Crystal	Space group	System	Method	Result	measured
MgCd	Pm-3m	-	r2SCAN	density 5.42 g/cm³; cohesive energy 1.48 eV/atom; states at Fermi level 0.314 per eV per atom	-
ScBr3	P6_3/mmc	-	the Bethe-Salpeter equation (on r2SCAN's bands)	binding energy of the lowest singlet exciton by the Bethe-Salpeter equation 0.844 eV; height of the lowest singlet exciton above the lowest triplet 31.0 meV	-
B3 BeSe	-	-	PBEsol	mean electron mass 0.34 m_e	-
KInSe2	I4/mcm	-	PET-OMAD-S (machine-learned potential)	elastic constant C44 8.98 GPa; Poisson's ratio (Hill average) 0.259; longitudinal speed of sound in a polycrystal 2.862 km/s; transverse speed of sound in a polycrystal 1.632 km/s; elastic Debye temperature 178.6 K	-
ThNi4Ge12	Im-3	-	r2SCAN	density 7.68 g/cm³; energy above competing phases 95 meV/atom; cohesive energy 4.37 eV/atom; states at Fermi level 0.47 per eV per atom	-
Mn3NiH	P-4m2	-	r2SCAN	spin polarisation of the current, negative for the minority spin 0.0 %; lowest plasma frequency of any direction 1.86 eV; highest plasma frequency of any direction 3.74 eV; resistivity times mean free path 14.3 10⁻¹⁶ Ω m²; resistivity times mean free path, along the best axis 11.1 10⁻¹⁶ Ω m²; resistivity times mean free path, along the worst axis 34.2 10⁻¹⁶ Ω m²	-
CdGeP2	Pna2_1	gap: HSE06, wavelength: 589, thickness: 500	r2SCAN+D4 with independent particles and HSE06's gap, at long wavelengths	long-wave refractive index by independent particles 3.11; long-wave birefringence by independent particles 0.051	CdGeP2 (I-42d): size of the birefringence 0.0135 (at 2100 nm, optically positive, prism); CdGeP2 (chalcopyrite, I-42d): refractive index 3.15 (at 10600 nm)
TaNiTe	P21/m	-	r2SCAN+rVV10	density 10.33 g/cm³; energy above competing phases 117 meV/atom; cohesive energy 5.52 eV/atom; states at Fermi level 0.56 per eV per atom	-
TlGeSbTe3	P3m1	-	r2SCAN+rVV10	net moment 0.00 μB/atom	-
NaCl-type LiH	-	-	PBE	calculated smallest direct gap 2.984 eV	-
Sc4Fe2Si3B	Cm	-	r2SCAN	energy of formation -0.60 eV/atom	-
cubic Rb2S	-	(001) biaxial strain, ε_∥ = +1.6%, ε_⊥ = 0	PBEsol	mean distance to the nearest neighbour 3.345 Å; shortest distance from S to its first shell of neighbours 3.345 Å; longest distance from S to its first shell of neighbours 3.345 Å	-